Formula & Symmetry & Case & measured & Theory & low-frequency dielectric constant \\
\hline
Ni2In-type Rb2S & P63/mmc & - & - & r2SCAN and r2SCAN+rVV10 & 13.7 \\
YCs2BiSeS3 & Pm & - & - & PBEsol & 21.0 \\
Ti$_{2}$Fe$_{3}$As$_{2}$ & R3m & - & - & r2SCAN & 55.7 \\
ordered CdSi$_{1.5}$Ge$_{0.5}$O$_{5}$ & P$\bar{1}$ & - & - & PBEsol & 11.6 \\
AlPS4 & P-42c & - & - & r2SCAN and r2SCAN+rVV10 & 5.5 \\
ordered Cs$_{0.25}$K$_{0.25}$Rb$_{0.5}$LiTe & I4mm & (001) in-plane biaxial strain of -1.5% & - & r2SCAN & 8.1 \\
La$_{2}$SiO$_{4}$Te & Pbcm & - & - & r2SCAN & 21.4 \\
Nb$_{3}$O$_{5}$ & Cc & - & - & PBEsol+U & 15.1 \\
LaZrPO6 & P312 & - & - & r2SCAN & 22.0 \\
ludwigite-type Ni$_{2}$CrO$_{2}$(BO$_{3}$) & - & - & - & r2SCAN+U and HSE06 & 8.3 \\
Sr$_{2}$Bi$_{2}$O$_{7}$ & Imma & - & - & r2SCAN & 18.6 \\
CsAcSe$_{2}$ & R$\bar{3}$m & - & - & r2SCAN & 11.0 \\
RbLiTe & P$\bar{6}$m2 & - & - & PBEsol & 7.8 \\
Ba4PdTaO8 & Cmmm & - & - & r2SCAN and HSE06 & 18.7 \\
B$_{2}$PN & I$\bar{4}$2d & - & - & LDA & 8.9 \\
indium metaphosphate & Cc & - & - & r2SCAN & 5.5 \\
Ba2MnH7 & Cm & - & - & r2SCAN & 11.6 \\
ordered Mg$_{0.5}$Hg$_{0.25}$Zn$_{0.25}$S & I$\bar{4}$2m & - & - & r2SCAN & 9.3 \\
ordered Sc$_{0.25}$In$_{0.25}$Ga$_{0.5}$N & I$\bar{4}$ & - & - & PBEsol & 12.0 \\
HgGa$_{4}$As$_{4}$S & R3m & - & - & r2SCAN & 15.1 \\
Cs$_{3}$Au$_{2}$Br & P4/mmm & - & - & r2SCAN+D3(BJ) & 7.6 \\
Mg2TiO4 & P-3m1 & - & Mg2TiO4 (Fd-3m): static permittivity = 14.51 (ceramic, microwave frequency) & r2SCAN+D3(BJ)-ATM & 9.3 \\
ordered Mg$_{0.5}$Zn$_{0.25}$Cd$_{0.25}$Se & Cm & (010) in-plane biaxial strain of +3% & - & r2SCAN & 8.6 \\
Sr$_{3}$O$_{2}$(AsO$_{4}$) & Cmc2$_{1}$ & - & - & r2SCAN and HSE06 & 10.3 \\
Zn$_{2}$Sc$_{3}$InO$_{8}$ & R$\bar{3}$m & - & - & PBEsol & 15.4 \\
CaTaAsO6 & P-31c & - & - & r2SCAN & 14.5 \\
LuCdF$_{5}$ & Cc & - & - & PBE0 & 10.1 \\
monoclinic lanthanum tantalate & - & - & static permittivity = 21.2 (monoclinic P21/c, ceramic, 300 K, infrared reflectivity fit) & r2SCAN & 63.2 \\
silver lanthanum molybdate & I$\bar{4}$ & - & - & r2SCAN & 13.0 \\
B3PAsSb & P3m1 & - & - & PBEsol & 10.7 \\
Mg2GeO4 & Cmc21 & on the lattice of Mg2SiO4 & - & r2SCAN & 13.2 \\
PbSb$_{2}$Te$_{4}$ & R$\bar{3}$m & - & - & r2SCAN and r2SCAN+rVV10 & 156.0 \\